Simulation summary

formula; space group; system; method; result; lab value
W3Nb5Li5O24; P1, triclinic; -; DFT-HSE06; "calculated direct gap Eg^dir 4.34 eV; calculated electronic band gap Eg with SOC included 4.24 eV"; -
Mg2ScRuO6; R3; -; DFT-r2SCAN; "mass density 4.49 g/cm³; cohesive energy (E_coh) 5.61 eV atom⁻¹"; -
B2 RbCl; -; at the lattice parameters of CsCl; GW (G₀W₀@PBE); calculated energy band gap 7.29 eV; unstrained RbCl (rock salt, Fm-3m): band gap = 8.5 eV (mostly low-temperature values)
Li4Ga3H16B; Cm, monoclinic; -; DFT-r2SCAN; ΔHf -0.19 eV atom⁻¹; -
InYSb2O8; P-31m, trigonal; -; DFT-HSE06; "calculated direct gap Eg^dir 4.05 eV; calculated electronic band gap Eg with SOC included 3.97 eV; mass density 6.19 g/cm³; E_hull (compound itself excluded from the hull) 39 meV/atom"; -
SmOBr; P4/nmm, tetragonal; -; r2SCAN+rVV10; volume per atom 20.5 A^3/atom; volume = 20.50 Å³/atom (diffraction)
SbI3; Pnma, orthorhombic; -; r2SCAN+D4; "mass density 4.81 g/cm³; E_hull (compound itself excluded from the hull) 40 meV/atom"; SbI3 (R-3): density = 4.85 g/cm³
V2TaFeO8; P1, triclinic; -; r2SCAN+U; net magnetic moment μ 0.00 μB/atom; -
TiPbCl6; R3, rhombohedral; free-standing 2D crystal, number of layers: 1; PBE+D3(BJ); cleaving energy 0.19 J m⁻²; -
Cu2SiSe3; Imm2, orthorhombic; -; DFT-HSE06; ΔHf -0.41 eV atom⁻¹; -
SnICl; P21/c, monoclinic; -; r2SCAN+rVV10; static dielectric constant ε0 21.2; -
Al2AsN; P-4m2, tetragonal; -; DFT (LDA); volume per atom 15.2 A^3/atom; -
NaTm2PS2; P-3m1; temperature: 300; Boltzmann equation in PET-OMat, on a structure that the potential relaxed and DFT didn't; "relative coherence contribution to the lattice thermal conductivity at room temperature (BTE, machine-learned potential) 2 %; fractional four-phonon scattering rate Γ4/Γ_tot of heat-carrying phonons at room temperature from the Boltzmann transport equation (BTE) using an ML interatomic potential 11 %; mean free path above which phonons carry half of the heat at room temperature (Boltzmann transport, machine-learned potential) 22.8 nm"; -
Cs2Co2O5; Cccm; -; DFT-r2SCAN; "mass density 4.19 g/cm³; E_hull (compound itself excluded from the hull) 91 meV/atom; cohesive energy (E_coh) 4.09 eV atom⁻¹"; -
rock-salt CaSe; Fm-3m; +2% uniaxial strain along [001]; GW (G₀W₀@PBE); calculated energy band gap 3.61 eV; unstrained CaSe (NaCl structure, Fm-3m): band gap = 3.85 eV (2 K, indirect, X-Gamma)
HfTa2C3; I4/mmm, tetragonal; -; DFT-PBEsol; "lowest optical phonon frequency at Γ (imaginary shown as negative) 140.6 cm-1; ρab (phonon-limited, 300 K) 20.12 micro-ohm cm; c-axis resistivity due to electron-phonon scattering at room temperature 14.66 micro-ohm cm; EPC constant λ 0.665; electronic mean free path ℓ at room temperature 5.349 nm"; -
CsRbF2; P4/mmm; -; DFT-PBEsol; "aggregate shear-wave velocity VS 1.684 km s⁻¹; elastic Debye temperature θD 193.0 K"; -
LaHfNS2; Pnma; -; DFT-r2SCAN; ΔHf -2.01 eV atom⁻¹; -
PtCs2; P63/mmc, hexagonal; -; DFT-r2SCAN; ΔHf -0.08 eV atom⁻¹; -
KNO; C2/m, monoclinic; -; HSE06+D3; volume per atom 15.4 A^3/atom; -
YKO2; R-3m, rhombohedral; temperature: 300; Boltzmann equation in r2SCAN; "average lattice thermal conductivity at room temperature (r2SCAN) 8.8 W m-1 K-1; lowest directional κL at room temperature (r2SCAN, phonon BTE) 4.64 W m-1 K-1; ratio of largest to smallest principal lattice thermal conductivity at room temperature from the phonon Boltzmann equation at the r²SCAN level 2.36; mean ratio of phonon line width to phonon frequency at room temperature (DFT-BTE, r2SCAN) 1.8 %; fractional contribution of intermode tunnelling to κph at room temperature from the phonon Boltzmann equation in r2SCAN 2 %"; -
Be2PdRh; Fm-3m, cubic; pair: Pd Rh; a learned potential, in random cells that it relaxed and DFT didn't; E_ord (MLIP energies, cells relaxed with the MLIP and not DFT) 1 meV/atom; -
SnAl2; Fm-3m, cubic; -; DFT-PBE; average Fermi velocity 7.895 10⁵ m/s; -
Hg2Mg; Pnma, orthorhombic; -; DFT-r2SCAN; "mass density 10.77 g/cm³; E_hull (compound itself excluded from the hull) 30 meV/atom; cohesive energy (E_coh) 1.00 eV atom⁻¹; Fermi-level density of states 0.35 per eV per atom"; -